Calculated properties

Crystal & Space group & Case & experiment & Method & Result \\
\hline
KHgBiF6 & #174 & - & - & vdW-DF3-opt1 & calculated minimum vertical band gap 3.467 eV \\
LaYAl2O6 & Imm2 & at 3 GPa & - & GGA-PBEsol & calculated minimum vertical band gap 4.117 eV \\
Cd4ZnS4Te & #119 & - & - & mTASK & calculated minimum vertical band gap 2.137 eV \\
LiAlSe2O8 & #12 & - & - & r²SCAN & calculated minimum vertical band gap 4.012 eV \\
SrHOI & P63mc & (11-20) surface, 8.4 Å film & - & HSE06 & calculated minimum vertical band gap 4.728 eV \\
SrCaSbI & #160 & - & - & HSE06 & calculated minimum vertical band gap 2.142 eV; hole eff. mass (directional harmonic avg.) 0.514 m_e \\
AsTe2 & C2/m & - & - & HSE06 & calculated minimum vertical band gap 0.987 eV \\
Be4HgTe5 & #119 & - & - & WC & calculated minimum vertical band gap 1.395 eV \\
In4S2Te3Se & #1 & -1% biaxial strain in the (010) plane & - & HSE06 & calculated minimum vertical band gap 1.859 eV; E_strained − E_unstrained 0.680 meV per atom; mean in-plane normal stress in the tension-positive convention -0.318 GPa \\
silver thioaluminate & #160 & - & AgAlS2 (chalcopyrite, I-42d): band gap 3.13 eV & HSEsol & calculated minimum vertical band gap 2.712 eV; hole eff. mass (directional harmonic avg.) 0.607 m_e; median energy of optical transitions 6.879 eV \\
lithium aluminum diselenide & #122 & - & LiAlSe2 (Pna21): band gap 3.6 eV (powder, optical band gap) & GGA-PBEsol & calculated minimum vertical band gap 2.907 eV \\
C5N4 & #161 & at 1 GPa & - & r2SCAN+D3(BJ) & calculated minimum vertical band gap 6.030 eV \\
1T-HfSe2 & P-3m1 & at 1 GPa & HfSe2 (1T, P-3m1) at ambient pressure: smallest direct gap 2.02 eV (reflectivity) & HSE06+D3(BJ) & calculated minimum vertical band gap 1.931 eV \\
tetragonal scheelite bismuth vanadium tetraoxide & - & - & - & HSE06 & calculated minimum vertical band gap 3.261 eV \\
rhombohedral lanthanum gallium oxide & - & at 4.5 GPa & LaGaO3 (orthorhombic perovskite, Pnma) at ambient pressure: band gap 4.4 eV & MS1 & calculated minimum vertical band gap 4.386 eV \\
Be2SnPbAs4 & I-4 & - & - & HSE06 & calculated minimum vertical band gap 0.870 eV \\